First-principles data

According to GGA-PBEsol, tetragonal Cu4 Mg2 Pt1 Ru1 (I4/mmm, tetragonal) has a mean atomic volume of 13.3 A^3/atom.
At the r2SCAN+rVV10 level, tetragonal Ba1 La2 O5 Pt1 (P4/mbm, tetragonal) shows a mean atomic volume of 15.6 A^3/atom. Measurements on it find a volume of 15.73 Å³/atom (diffraction).
At the r²SCAN level, tetragonal Br1 Cl1 Eu2 O2 Zn1 (I4mm, tetragonal) shows a mean atomic volume of 18.7 A^3/atom.
At the r2SCAN+U level, monoclinic Ca3 Fe2 Ga2 O10 (Pc, monoclinic) shows a mean atomic volume of 12.4 A^3/atom.
According to r²SCAN, cubic Cd1 Ga12 K4 P4 Sb6 (I$\bar{4}$3m, cubic) has a mean atomic volume of 24.7 A^3/atom.
According to r2SCAN+rVV10, Rb2AgVSe4 (Fddd) has a mean atomic volume of 42.6 A^3/atom.
According to r²SCAN, tetragonal P1 Rh5 Zr1 (P4/mmm, tetragonal) has a mean atomic volume of 14.7 A^3/atom.
At the r2SCAN+rVV10 level, monoclinic Pa1 Rb2 Se6 Y2 (C2/m, monoclinic) shows a mean atomic volume of 33.0 A^3/atom.
At the r²SCAN level, cubic Al4 Sr3 Zn4 (I$\bar{4}$3m, cubic) shows a mean atomic volume of 23.1 A^3/atom.
According to r2SCAN+rVV10, Sn4SbP2 (R-3m) has a mean atomic volume of 24.9 A^3/atom.
According to r2SCAN0, triclinic ordered Cu$_{2}$SnSe$_{1.5}$S$_{0.5}$Te (P1, triclinic) has a mean atomic volume of 24.3 A^3/atom.
According to optPBE-vdW, tetragonal Hf1 Ir1 Sb1 (P$\bar{4}$2m, tetragonal) has a mean atomic volume of 22.0 A^3/atom.
According to r2SCAN+rVV10, tetragonal Pr4 Te3 Tl1 (I4/mmm, tetragonal) has a mean atomic volume of 32.6 A^3/atom.
According to GGA-PBEsol, cubic Cd1 Rh2 (Fd$\bar{3}$m, cubic) has a mean atomic volume of 15.9 A^3/atom.
At the MACE-MPA-0 (machine-learned potential) level, monoclinic Fe2 Ir8 Ru1 (C2/m, monoclinic) (remark: not the ground state) shows a mean atomic volume of 14.0 A^3/atom.
According to PET-MAD-S 1.6+D3(BJ) (machine-learned potential), SiC (Cmmm) (at 6 GPa) has a mean atomic volume of 13.3 A^3/atom. Measurements on SiC (24-layer polytype, R3m) at ambient pressure find a volume of 10.37 Å³/atom (diffraction).